## PbPtO3 (Cmcm), with the lattice vectors of BaPtO3
DFT-PBEsol results
bulk modulus: 87 GPa

## C12H15BrN2O2 (P21/m)
r²SCAN+rVV10 results
bulk modulus: 13 GPa

## SrO (R-3m)
DFT-r2SCAN results
bulk modulus: 91 GPa
experiment: SrO (Fm-3m): bulk modulus 91 GPa (powder, high-pressure X-ray diffraction)

## MnAl4 (Cmcm)
DFT-r2SCAN results
bulk modulus: 90 GPa

## AsPO2F6 (P-1)
rVV10 results
bulk modulus: 15 GPa

## Ca2CrAsO6 (P21/m)
r²SCAN+U results
bulk modulus: 183 GPa

## Ta4BeB3 (Pmm2)
DFT-r2SCAN results
bulk modulus: 275 GPa

## Sc2TaZn6 (P6/mmm)
DFT-PBEsol results
bulk modulus: 110 GPa

## BaAg6In4 (P-6)
DFT-r2SCAN results
bulk modulus: 64 GPa

## V4Al5 (C2/m)
DFT-r2SCAN results
bulk modulus: 118 GPa

## Mg2FeV3O11 (P-1)
r²SCAN+U results
bulk modulus: 125 GPa

## SrCaPt2Ga4 (Amm2)
PET-OMat-S (machine-learned potential) results
bulk modulus: 63 GPa

## CsLi2Cl3 (P-4m2)
DFT-HSE06 results
bulk modulus: 21 GPa

## Zr6C2NS3 (C2/m)
DFT-r2SCAN results
bulk modulus: 165 GPa

## NbMnRuSn (F-43m)
DFT-r2SCAN results
bulk modulus: 173 GPa

## C6H16CoN10O8 (P-1)
r²SCAN+rVV10 results
bulk modulus: 28 GPa